crystal  space group  system  functional  remark  result  experimental value
zirconium diselenide (ZrSe$_2$)  #61  -  DD-r2SCANH  -  calculated direct band gap 1.303 eV  ZrSe2 (P-3m1): smallest direct gap = 1.61 eV
BaMg$_2$Sb$_2$  #164  H interstitial  r2SCAN+rVV10 with HSE06 band edges  -  ε(+/-) − E$_v$ 0.41 eV; E$_c$ − ε(+/-) 0.95 eV  -
molybdenyl nitrate (MoO$_2$(NO$_3$)$_2$)  #14  -  r2SCAN+rVV10  without LO-TO splitting  highest-frequency Γ mode without LO–TO splitting 1700 cm^-1  -
HfGeTe  P4/nmm  holes  r2SCAN with spin–orbit coupling  The undoped crystal's own electrons and holes change the coefficient by 10 μV/K or more up to 10²¹ per cm³ at 300 K, up to 10²¹ at 600 K and up to 10²¹ at 900 K, and the second set's often at heavier doping and lower temperature too. Those values, of which some even have their sign reversed, hang on the overlap, and on giving electrons and holes the same relaxation time. r2SCAN can close a real gap. HSE06 gives these bands no gap  (S²σ/τ)_max at T = 900 K 2.5 ×10¹⁰ W/(m K² s)  -
KYbP2O7·2H2O  P21/c  -  DFT (r2SCAN)  -  magnetization 0.058 T  -
Zr$_2$Pd/c-BN (110) metal-semiconductor junction  -  -  DFT (r2SCAN)  -  interfacial energy 2.21 J/m²  -
Ca$_3$ZnIn$_2$  #65  -  DFT (r2SCAN)  -  Im ε$_{inter}$ at ħω = 0.5 eV 21; Im ε$_{inter}$ at ħω = 0.75 eV 10; Im ε$_{inter}$ at ħω = 1 eV 8.4; Im ε$_{inter}$ at ħω = 1.25 eV 12; Im ε$_{inter}$ at ħω = 1.5 eV 14; Im ε$_{inter}$ at ħω = 2 eV 12  -
(10$\bar{1}$2)-oriented AgScSe$_2$ surface  #164  Se-terminated, with AgSc beneath, from the bulk band edges  DFT (r2SCAN)  -  surface electron affinity (EA) 4.48 eV  -
NbVIrPt  #47  -  DFT (r2SCAN)  -  per-atom electron population of the occupied Nb(4d) states 4.3; occupied Nb 4d band center relative to the Fermi level -3.06 eV; per-atom electron population of the occupied V(3d) states 3.8; occupied V 3d band center relative to the Fermi level -1.92 eV; per-atom electron population of the occupied Ir(5d) states 7.9; occupied Ir 5d band center relative to the Fermi level -3.39 eV  -
YAgMnCl$_6$  #163  -  hybrid DFT (HSE06)  -  calculated lowest direct bandgap 4.58 eV  -
chalcopyrite magnesium germanium phosphide  -  Co replacing Mg  hybrid DFT (HSE06)  -  ε(0/-) − E$_v$ 1.66 eV; E$_c$ − ε(0/-) 0.45 eV  -
HoTe$_2$O$_5$Cl  #2  -  r2SCAN+rVV10  4f levels left out  energy above the convex hull 0.0 meV/atom; density ρ 6.11 g/cm³; formation energy per atom including spin-orbit coupling -2.006 eV atom⁻¹  -
arsenic triselenide (As$_2$Se$_3$)  #12  O replacing Se, lattice site 4i, frac. coords [0.27, 0, 0.33]  r2SCAN+rVV10 with HSE06 band edges  -  E$_{ZPL}$ (electron capture, initial charge -1) 0.75 eV; ⟨ħω⟩ (e⁻ capture, initial q = -1) 15 meV; classical barrier for electron capture by multiphonon emission at a center of charge -1 0.08 eV  -
Ni(BF$_4$)$_2$  #15  -  r2SCAN+U+rVV10  -  mean phonon frequency ⟨ω⟩ for Ni atoms 217 cm^-1; mean phonon frequency ⟨ω⟩ for B atoms 893 cm^-1; mean phonon frequency ⟨ω⟩ for F atoms 376 cm^-1  -
Na3Sn2ClF6  R-3c  interstitial H  r2SCAN with HSE06 band edges  -  ε(+/0) − E$_v$ 2.42 eV; E$_c$ − ε(+/0) 1.81 eV; ε(0/-) − E$_v$ 2.56 eV; E$_c$ − ε(0/-) 1.67 eV  -
Cs2Pd3USe6  Fmmm  -  PBEsol+U  without LO-TO splitting  highest-frequency Γ mode without LO–TO splitting 256 cm^-1  -
Fm-3m Pt(110) on Im-3 CoSb3(110)  -  -  r2SCAN+rVV10  -  shortest interatomic distance across the interface 2.46 Å  -
Mg$_5$NiAu$_4$  #123  -  DFT (r2SCAN)  -  bulk resistivity times mean free path along the axis where the product is largest 12.5 ×10⁻¹⁶ Ω m²  -
K$_2$LaPrS$_4$  #10  -  hybrid DFT (HSE06)  4f levels left out  calculated band gap 3.29 eV  -
SrMgAsF  #129  T = 600 K  DFT (r2SCAN)  -  heat-carrier mean free path (median) 6.5 nm; median velocity of the phonons responsible for heat conduction 2.2 km/s; median τ of heat-carrying phonons 3.1 ps  -
Cu$_3$Nb$_2$O$_8$  #2  Rh replacing Nb, substituted fraction x = 1/4  DFT (r2SCAN)  not the ground state; doubtful: two programs disagree under PBEsol  total spin moment m$_s$ of the cell 4 μ_B  -
LuHPo  #187  -  DFT (r2SCAN)  -  magnitude of C$_Q$(H) 0.023 MHz; highest NQR transition frequency for H 0.018 MHz; EFG tensor eigenvalue V$_{zz}$ for Po 22.8 ×10²¹ V/m²; electric field gradient asymmetry η at the polonium nucleus 0.00  -
Ba$_2$GaNbO$_6$  #225  La replacing Ba  hybrid DFT (HSE06)  further charges may be stable  ε(+/0) − E$_v$ 4.14 eV; E$_c$ − ε(+/0) 0.67 eV  -
Y$_2$NiRh$_4$As$_3$  #115  -  DFT (r2SCAN)  -  mean Bader charge on yttrium atoms 1.79 e; mean Bader charge on nickel atoms -0.02 e; mean Bader charge on rhodium atoms -0.63 e; mean Bader charge on arsenic atoms -0.35 e  -